* Y2IrCu3Ge4 (P-4m2, #115): r²SCAN bulk modulus B 121 GPa
* CaFe2O4-type CaCo2O4: r2SCAN+rVV10 bulk modulus B 224 GPa
* Cu2CrS4 (I-42m, #121): r2SCAN+rVV10 bulk modulus B 35 GPa
* NiCuZn6 (I4/mmm, #139): r²SCAN bulk modulus B 118 GPa
* Mn5Co6Cd (Cmmm, #65): SevenNet-l3i5 (machine-learned potential) bulk modulus B 110 GPa
* La3AlSi2 (Cmcm, #63): r2SCAN+rVV10 bulk modulus B 62 GPa
* Ni5Al6 (P-3m1): r²SCAN bulk modulus B 159 GPa
* Ca2Au6Sn (P-3m1, #164): r²SCAN bulk modulus B 88 GPa
* Hg3BeS4 (Pmn21, #31): r2SCAN+rVV10 bulk modulus B 69 GPa
* Ca2HoZn3 (P4/mmm, #123): r²SCAN bulk modulus B 45 GPa
* ZrSc2Fe3Pt6 (C2/m): GGA-PBEsol bulk modulus B 204 GPa
* CaFe2Si2 (I4/mmm, #139): r²SCAN bulk modulus B 93 GPa
* Y2Pt3PdSn2 (P3m1, #156): GGA-PBEsol bulk modulus B 139 GPa
* BaAuIn2Ga (I4mm): r²SCAN bulk modulus B 56 GPa
* CaTi2Ir2 (I4/mmm, #139): r2SCAN+rVV10 bulk modulus B 141 GPa
* CeRhIn5 (P4/mmm, #123): PBEsol, Reuss's bound at 300 K, on the crystal relaxed again in that bulk modulus B 76 GPa; vs expt.: bulk modulus = 78.2 GPa (tetragonal HoCoGa5 type, powder, 10 K, high-pressure x-ray diffraction)
* Mg3Hf2 (R-3m, #166): r²SCAN bulk modulus B 61 GPa
* B5P4Sb (Imm2, #44): GFN1-xTB (tight binding) bulk modulus B 153 GPa
* CsCrF4 (P-62m, #189): r2SCAN+U bulk modulus B 36 GPa
* LiBaB3S6 (Cc): r²SCAN bulk modulus B 23 GPa
* C7H8N4 (P21212, #18): r2SCAN+rVV10 bulk modulus B 13 GPa
* La2HfN3 (P4/nmm, #129): r²SCAN bulk modulus B 131 GPa
* Ni2CoSi (P4/mmm): r²SCAN bulk modulus B 232 GPa
* Ba2Ir2GeSi (P4mm, #99): r2SCAN+rVV10 bulk modulus B 36 GPa
* La2ZrN2Te2 (I4/mmm, #139): r²SCAN bulk modulus B 65 GPa
* Li3Ca2Rh9As7 (P-6, #174): r2SCAN+rVV10 bulk modulus B 144 GPa
* Ta2MnFeRu4 (I4/mmm, #139): HSE12s bulk modulus B 251 GPa
* LaPSe4 (P21/m, #11): r2SCAN+rVV10 bulk modulus B 22 GPa
* Cu5Ag4 (I4/mmm, #139): EAM (force field) bulk modulus B 115 GPa
* Mg3Ti2O7 (Cmc21, #36): r²SCAN bulk modulus B 170 GPa
* Cd3Zn5Se4Te4 (R3m): PET-OMAD-S (machine-learned potential) bulk modulus B 49 GPa
* Ga2IClBr4 (P1, #1): PET-OMat-S+D3(BJ) (machine-learned potential) bulk modulus B 16 GPa